{"compound": "MnFeRuSi", "space_group": "F-43m", "method": "r2SCAN", "convex hull distance ΔE_hull [meV/atom]": 66, "cohesive energy per atom [eV atom⁻¹]": 5.07, "DOS(EF) [per eV per atom]": 0.56, "band value of the electronic specific heat coefficient [mJ/(mol K²)]": 5.24, "ρ_calc [g cm⁻³]": 8.32}
{"compound": "Pr2Sc3Si4", "space_group": "Pnma", "method": "r2SCAN", "convex hull distance ΔE_hull [meV/atom]": 0.0, "DOS(EF) [per eV per atom]": 0.79, "band value of the electronic specific heat coefficient [mJ/(mol K²)]": 16.83, "ρ_calc [g cm⁻³]": 4.50}
{"compound": "YPdGa2Al", "space_group": "I-4m2", "method": "r2SCAN", "convex hull distance ΔE_hull [meV/atom]": 77, "cohesive energy per atom [eV atom⁻¹]": 4.26, "DOS(EF) [per eV per atom]": 0.41, "band value of the electronic specific heat coefficient [mJ/(mol K²)]": 4.80, "ρ_calc [g cm⁻³]": 6.63}
{"compound": "Zr2Fe12P7", "space_group": "P-6", "method": "r2SCAN", "convex hull distance ΔE_hull [meV/atom]": 9, "cohesive energy per atom [eV atom⁻¹]": 4.89, "DOS(EF) [per eV per atom]": 0.26, "band value of the electronic specific heat coefficient [mJ/(mol K²)]": 12.8, "ρ_calc [g cm⁻³]": 7.21}
{"compound": "Cs4RbZn3F12", "space_group": "Im-3m", "method": "r2SCAN", "convex hull distance ΔE_hull [meV/atom]": 26, "cohesive energy per atom [eV atom⁻¹]": 3.62, "DOS(EF) [per eV per atom]": 0.22, "band value of the electronic specific heat coefficient [mJ/(mol K²)]": 10.4, "ρ_calc [g cm⁻³]": 5.04}
{"compound": "Ba2PdAu3", "space_group": "Pmm2", "method": "r2SCAN", "convex hull distance ΔE_hull [meV/atom]": 18, "cohesive energy per atom [eV atom⁻¹]": 3.83, "DOS(EF) [per eV per atom]": 0.33, "band value of the electronic specific heat coefficient [mJ/(mol K²)]": 4.74, "ρ_calc [g cm⁻³]": 9.65, "E_form (SOC) [eV atom⁻¹]": -0.743}
{"compound": "Sc5Ga2As", "space_group": "Amm2", "method": "r2SCAN", "convex hull distance ΔE_hull [meV/atom]": 0.0, "cohesive energy per atom [eV atom⁻¹]": 4.42, "DOS(EF) [per eV per atom]": 0.57, "band value of the electronic specific heat coefficient [mJ/(mol K²)]": 10.80, "ρ_calc [g cm⁻³]": 4.46}
{"compound": "Ca2Cu2Si", "space_group": "C2/c", "method": "r2SCAN", "convex hull distance ΔE_hull [meV/atom]": 27, "cohesive energy per atom [eV atom⁻¹]": 3.65, "DOS(EF) [per eV per atom]": 0.25, "band value of the electronic specific heat coefficient [mJ/(mol K²)]": 2.95, "ρ_calc [g cm⁻³]": 4.01}
{"compound": "CuAgGa2Po2Se2", "space_group": "C2", "method": "r2SCAN+rVV10", "convex hull distance ΔE_hull [meV/atom]": 78, "cohesive energy per atom [eV atom⁻¹]": 3.23, "DOS(EF) [per eV per atom]": 0.002, "band value of the electronic specific heat coefficient [mJ/(mol K²)]": 0.040, "ρ_calc [g cm⁻³]": 6.83, "E_form (SOC) [eV atom⁻¹]": -0.228}
{"compound": "PaPSe", "space_group": "I4/mmm", "method": "r2SCAN", "convex hull distance ΔE_hull [meV/atom]": 13, "cohesive energy per atom [eV atom⁻¹]": 5.49, "DOS(EF) [per eV per atom]": 0.69, "band value of the electronic specific heat coefficient [mJ/(mol K²)]": 4.86, "ρ_calc [g cm⁻³]": 8.87, "E_form (SOC) [eV atom⁻¹]": -1.406}
{"compound": "La2Pd3", "space_group": "Cmce", "method": "r2SCAN", "convex hull distance ΔE_hull [meV/atom]": 72, "cohesive energy per atom [eV atom⁻¹]": 4.83, "DOS(EF) [per eV per atom]": 0.61, "band value of the electronic specific heat coefficient [mJ/(mol K²)]": 7.15, "ρ_calc [g cm⁻³]": 8.74}
{"compound": "CaPd2As2", "space_group": "P4/nmm", "method": "r2SCAN", "convex hull distance ΔE_hull [meV/atom]": 35, "cohesive energy per atom [eV atom⁻¹]": 3.98, "DOS(EF) [per eV per atom]": 0.40, "band value of the electronic specific heat coefficient [mJ/(mol K²)]": 4.65, "ρ_calc [g cm⁻³]": 7.00, "experimental value": "CaPd2As2 (I4/mmm): Sommerfeld coefficient 6.5 mJ/(mol K²) (from 0.45 to 4.5 K, from the normal-state heat capacity, on a single crystal)"}
{"compound": "MnFeRhSi", "space_group": "F-43m", "method": "r2SCAN", "convex hull distance ΔE_hull [meV/atom]": 120, "cohesive energy per atom [eV atom⁻¹]": 4.92, "DOS(EF) [per eV per atom]": 0.37, "band value of the electronic specific heat coefficient [mJ/(mol K²)]": 3.48, "ρ_calc [g cm⁻³]": 8.23}
{"compound": "SrLaCu2O5", "space_group": "P4/mmm", "method": "r2SCAN", "convex hull distance ΔE_hull [meV/atom]": 52, "cohesive energy per atom [eV atom⁻¹]": 5.15, "DOS(EF) [per eV per atom]": 0.04, "band value of the electronic specific heat coefficient [mJ/(mol K²)]": 0.90, "ρ_calc [g cm⁻³]": 6.31}
{"compound": "YMgCu2", "space_group": "P63/mmc", "method": "r2SCAN", "convex hull distance ΔE_hull [meV/atom]": 20, "cohesive energy per atom [eV atom⁻¹]": 3.60, "DOS(EF) [per eV per atom]": 0.77, "band value of the electronic specific heat coefficient [mJ/(mol K²)]": 7.28, "ρ_calc [g cm⁻³]": 5.39}
{"compound": "Mg3RuIr2Sn3", "space_group": "P-62m", "method": "r2SCAN", "convex hull distance ΔE_hull [meV/atom]": 49, "cohesive energy per atom [eV atom⁻¹]": 4.26, "DOS(EF) [per eV per atom]": 0.48, "band value of the electronic specific heat coefficient [mJ/(mol K²)]": 10.08, "ρ_calc [g cm⁻³]": 9.47, "E_form (SOC) [eV atom⁻¹]": -0.307}
{"compound": "2H-AgNiO2", "space_group": "P63/mmc", "method": "r2SCAN+U", "convex hull distance ΔE_hull [meV/atom]": 0.0, "DOS(EF) [per eV per atom]": 0.33, "band value of the electronic specific heat coefficient [mJ/(mol K²)]": 3.16, "ρ_calc [g cm⁻³]": 7.18}
{"compound": "Pd8Zn2In", "space_group": "Immm", "method": "r2SCAN", "convex hull distance ΔE_hull [meV/atom]": 75, "cohesive energy per atom [eV atom⁻¹]": 3.84, "DOS(EF) [per eV per atom]": 0.44, "band value of the electronic specific heat coefficient [mJ/(mol K²)]": 11.4, "ρ_calc [g cm⁻³]": 10.71}
{"compound": "Ca2Ag3Al5", "space_group": "P-4m2", "method": "r2SCAN", "convex hull distance ΔE_hull [meV/atom]": 101, "cohesive energy per atom [eV atom⁻¹]": 3.29, "DOS(EF) [per eV per atom]": 0.42, "band value of the electronic specific heat coefficient [mJ/(mol K²)]": 9.8, "ρ_calc [g cm⁻³]": 4.30}
{"compound": "NaAg2PdCl8", "space_group": "P2/m", "method": "r2SCAN", "convex hull distance ΔE_hull [meV/atom]": 43, "cohesive energy per atom [eV atom⁻¹]": 2.57, "DOS(EF) [per eV per atom]": 0.15, "band value of the electronic specific heat coefficient [mJ/(mol K²)]": 4.1, "ρ_calc [g cm⁻³]": 3.69}
{"compound": "SrRhIrGe2", "space_group": "P4/nmm", "method": "r2SCAN", "convex hull distance ΔE_hull [meV/atom]": 68, "cohesive energy per atom [eV atom⁻¹]": 5.15, "DOS(EF) [per eV per atom]": 0.46, "band value of the electronic specific heat coefficient [mJ/(mol K²)]": 5.45, "ρ_calc [g cm⁻³]": 9.34, "E_form (SOC) [eV atom⁻¹]": -0.717}
{"compound": "Ti3Se", "space_group": "P42/n", "method": "r2SCAN", "convex hull distance ΔE_hull [meV/atom]": 2, "cohesive energy per atom [eV atom⁻¹]": 4.85, "DOS(EF) [per eV per atom]": 0.68, "band value of the electronic specific heat coefficient [mJ/(mol K²)]": 6.40, "ρ_calc [g cm⁻³]": 5.69}
{"compound": "ScPd2Zn10", "space_group": "Fmmm", "method": "r2SCAN", "convex hull distance ΔE_hull [meV/atom]": 76, "cohesive energy per atom [eV atom⁻¹]": 2.35, "DOS(EF) [per eV per atom]": 0.41, "band value of the electronic specific heat coefficient [mJ/(mol K²)]": 12.7, "ρ_calc [g cm⁻³]": 7.69}
{"compound": "Zr2Ru", "space_group": "I4/mmm", "method": "r2SCAN", "convex hull distance ΔE_hull [meV/atom]": 41, "cohesive energy per atom [eV atom⁻¹]": 6.33, "DOS(EF) [per eV per atom]": 0.91, "band value of the electronic specific heat coefficient [mJ/(mol K²)]": 6.42, "ρ_calc [g cm⁻³]": 8.23}